Calculated properties

1. Ti$_{3}$Mn$_{3}$N (Fd-3m), double counting: fixed, bands: r2scan, kelvin: 600: r²SCAN+DMFT at 600 K with a fixed double counting magnetic-ion share of the DMFT DOS at the gap edge where that share is smaller (0 if gapless or if a wide band sets the gap) 0.00 %, electronic heat capacity coefficient by DMFT 13.3 mJ/(mol K²)
2. Nb3Mn3N (I41md): r2SCAN ΔE$_{hull}$ 0.0 meV per atom, energy of cohesion 5.31 eV/atom, DOS(E$_{F}$) 0.44 per eV per atom, Sommerfeld constant without mass enhancement 7.35 mJ/(mol K²), mass density 7.73 g/cm^3
3. WCrFe (Imma): r2SCAN ΔE$_{hull}$ 231 meV per atom, energy of cohesion 5.14 eV/atom, DOS(E$_{F}$) 0.86 per eV per atom, Sommerfeld constant without mass enhancement 6.06 mJ/(mol K²), mass density 12.69 g/cm^3, spin-orbit-corrected formation energy per atom 0.237 eV/atom
4. TaCo$_{4}$Au (F-43m): r2SCAN ΔE$_{hull}$ 25 meV per atom, energy of cohesion 5.09 eV/atom, DOS(E$_{F}$) 0.97 per eV per atom, Sommerfeld constant without mass enhancement 13.68 mJ/(mol K²), mass density 13.3 g/cm^3, spin-orbit-corrected formation energy per atom -0.056 eV/atom
5. ZrPd$_{2}$Zn$_{3}$ (P6/mmm): r2SCAN ΔE$_{hull}$ 17 meV per atom, energy of cohesion 3.58 eV/atom, DOS(E$_{F}$) 0.60 per eV per atom, Sommerfeld constant without mass enhancement 8.52 mJ/(mol K²), mass density 8.73 g/cm^3
6. pyrochlore erbium stannate (Er2Sn2O7): r2SCAN phonon entropy at 50 K 18 J/(mol K), phonon entropy at 100 K 62 J/(mol K), phonon entropy at 200 K 153 J/(mol K), phonon entropy at 298 K 230 J/(mol K), phonon entropy at 600 K 396 J/(mol K), phonon entropy at 1000 K 529 J/(mol K)
7. Ca3Ag4In2 (C2/m): r2SCAN ΔE$_{hull}$ 38 meV per atom, energy of cohesion 2.86 eV/atom, DOS(E$_{F}$) 0.49 per eV per atom, Sommerfeld constant without mass enhancement 10.35 mJ/(mol K²), mass density 5.88 g/cm^3
8. Zr$_{4}$Ti$_{3}$ (P6$_{3}$/m): PBEsol+DMFT at 600 K with a fixed double counting magnetic-ion share of the DMFT DOS at the gap edge where that share is smaller (0 if gapless or if a wide band sets the gap) 0.00 %, electronic heat capacity coefficient by DMFT 19.95 mJ/(mol K²)
9. Y$_{2}$Mg$_{3}$Pd$_{2}$ (C2/m): r2SCAN ΔE$_{hull}$ 6 meV per atom, energy of cohesion 3.67 eV/atom, DOS(E$_{F}$) 0.51 per eV per atom, Sommerfeld constant without mass enhancement 8.33 mJ/(mol K²), mass density 5.04 g/cm^3
10. barium nickel fluoride (BaNiF$_{4}$) (Cmc2$_{1}$): r²SCAN+U heat capacity at 50 K and constant volume 30.6 J/(mol K), heat capacity at 100 K and constant volume 72.6 J/(mol K), heat capacity at 200 K and constant volume 116.4 J/(mol K), heat capacity at 298 K and constant volume 132.0 J/(mol K), heat capacity at 600 K and constant volume 144.6 J/(mol K), heat capacity at 1000 K and constant volume 147.6 J/(mol K)
11. CeIrAl$_{4}$Si$_{2}$ (P4/mmm): r2SCAN ΔE$_{hull}$ 0.0 meV per atom, energy of cohesion 5.05 eV/atom, DOS(E$_{F}$) 0.31 per eV per atom, Sommerfeld constant without mass enhancement 5.84 mJ/(mol K²), mass density 5.73 g/cm^3, spin-orbit-corrected formation energy per atom -0.696 eV/atom [measured: Sommerfeld coefficient = 50 mJ/(mol K²) (down to 0.1 K, from the heat capacity)]
12. pure CoSn: r2SCAN relative formation volume ΔV$_{f}$/V$_{elements}$ -13.07 %, formation energy relative to the pure elements -2.34 kJ/mol, E(compound) − E(competing phases) -1.94 kJ/mol, elastic modulus (E) 207.100 GPa, volume modulus of elasticity 143.8 GPa, polycrystalline shear modulus 82.2 GPa
13. TiNbO$_{4}$ (I-4m2), [001] axis strained uniaxially by -1%: PBEsol+DMFT Sommerfeld coefficient γ 58.596 mJ/(mol K²)
14. Fe$_{72}$Nb$_{11}$Si$_{9}$B$_{8}$ glass (at.%): r2SCAN (remark: a learned potential made the glass) phonon entropy S$_{ph}$ (T = 300 K) 3.28 k_B per atom, zero-point energy 43.0 meV per atom
15. CaHfN2 (R-3m): r2SCAN phonon entropy at 50 K 4.4 J/(mol K), phonon entropy at 100 K 18.4 J/(mol K), phonon entropy at 200 K 50.8 J/(mol K), phonon entropy at 298 K 79.6 J/(mol K), phonon entropy at 600 K 140.8 J/(mol K), phonon entropy at 1000 K 189.6 J/(mol K)
16. SrCo6O11 (P63/mmc): r²SCAN+U 300 K volume 9.70 A^3/atom, ρ(300 K) 5.87 g/cm^3, static bulk modulus 194 GPa, bulk modulus B at 0 K 185 GPa, bulk modulus B at 300 K 182 GPa, Cp at 300 K 320 J/(mol K)
17. RhAl$_{8}$ (I4/mmm): PBEsol+DMFT Sommerfeld coefficient γ 11.106 mJ/(mol K²)
18. Ba$_{2}$Sr$_{6}$PtIn (Fm-3m): r2SCAN ΔE$_{hull}$ 82 meV per atom, energy of cohesion 2.59 eV/atom, DOS(E$_{F}$) 0.68 per eV per atom, Sommerfeld constant without mass enhancement 16.1 mJ/(mol K²), mass density 3.58 g/cm^3, spin-orbit-corrected formation energy per atom -0.287 eV/atom
19. FeTi3S6 (P-31c): r2SCAN phonon entropy at 50 K 20 J/(mol K), phonon entropy at 100 K 74 J/(mol K), phonon entropy at 200 K 186 J/(mol K), phonon entropy at 298 K 271 J/(mol K), phonon entropy at 600 K 436 J/(mol K), phonon entropy at 1000 K 561 J/(mol K)
20. LaCo$_{2}$As$_{2}$ (I4/mmm): r2SCAN ΔE$_{hull}$ 59 meV per atom, energy of cohesion 4.58 eV/atom, DOS(E$_{F}$) 0.50 per eV per atom, Sommerfeld constant without mass enhancement 5.90 mJ/(mol K²), mass density 7.83 g/cm^3
21. Cu$_{3}$Ta$_{4}$O$_{12}$ (Im-3): r²SCAN, harmonic ω$_{upper}$/ω$_{lower}$ of the lowest phonon gap (r2SCAN, 1 if none) 1, ZPVE (r²SCAN) 61.1 meV per atom, r2SCAN phonon entropy S$_{ph}$(298 K) 408 J/(mol K)
22. MoWTi2Si4 (Pmm2): PBEsol+DMFT Sommerfeld coefficient γ 9.776 mJ/(mol K²)
23. Ba$_{2}$YAg$_{5}$Se$_{6}$ (C2/m): r²SCAN+rVV10 phonon entropy at 50 K 119 J/(mol K), phonon entropy at 100 K 280 J/(mol K), phonon entropy at 200 K 494 J/(mol K), phonon entropy at 298 K 629 J/(mol K), phonon entropy at 600 K 869 J/(mol K), phonon entropy at 1000 K 1047 J/(mol K)
24. Li3LuO3 (R-3): harmonic phonons in HSE06 (as a correction to r²SCAN's) lattice vibrational entropy at 298 K from HSE06 harmonic phonons 116.9 J/(mol K), isochoric phonon heat capacity at 298 K (harmonic, HSE06 hybrid functional) 130.9 J/(mol K), HSE06 ratio of the top to the bottom of the first phonon gap (1 if gapless) 1.22, maximum HSE06 phonon frequency at Γ (no NAC) 610 cm^-1, largest imaginary phonon frequency (HSE06, given as negative, 0 if none) 0 cm^-1, lowest HSE06 optical phonon frequency at Γ (negative if imaginary) 112 cm^-1
25. Li(O2)4 (R-3m): r²SCAN+rVV10 ΔE$_{hull}$ 44 meV per atom, energy of cohesion 3.07 eV/atom, DOS(E$_{F}$) 0.03 per eV per atom, Sommerfeld constant without mass enhancement 0.54 mJ/(mol K²), mass density 2.15 g/cm^3
26. YRu$_{2}$GeSi (Fmm2): PBEsol+DMFT Sommerfeld coefficient γ 5.695 mJ/(mol K²)
27. Sr$_{3}$CaSe$_{4}$ (Cmmm): r²SCAN+rVV10 heat capacity at 50 K and constant volume 77.6 J/(mol K), heat capacity at 100 K and constant volume 150.4 J/(mol K), heat capacity at 200 K and constant volume 184.8 J/(mol K), heat capacity at 298 K and constant volume 192.8 J/(mol K), heat capacity at 600 K and constant volume 197.6 J/(mol K), heat capacity at 1000 K and constant volume 199.2 J/(mol K)
28. (La$_{2}$O$_{3}$)$_{0.439}$(SiO$_{2}$)$_{0.561}$ glass: r²SCAN+rVV10 (remark: a learned potential made the glass) phonon entropy S$_{ph}$ (T = 300 K) 2.55 k_B per atom, zero-point energy 72.6 meV per atom
29. NbW (Fd-3m), [001] axis strained uniaxially by -2%: PBEsol+DMFT Sommerfeld coefficient γ 3.148 mJ/(mol K²)
30. CaAg$_{2}$Al$_{5}$ (Immm): r2SCAN ΔE$_{hull}$ 34 meV per atom, energy of cohesion 3.42 eV/atom, DOS(E$_{F}$) 0.26 per eV per atom, Sommerfeld constant without mass enhancement 4.96 mJ/(mol K²), mass density 4.25 g/cm^3
31. CaPt$_{4}$Zn$_{8}$ (I4/mmm): r2SCAN ΔE$_{hull}$ 37 meV per atom, energy of cohesion 3.37 eV/atom, DOS(E$_{F}$) 0.33 per eV per atom, Sommerfeld constant without mass enhancement 10.3 mJ/(mol K²), mass density 10.78 g/cm^3, spin-orbit-corrected formation energy per atom -0.535 eV/atom
32. CoCu$_{3}$ (C2/m): PBEsol+DMFT Sommerfeld coefficient γ 32.288 mJ/(mol K²)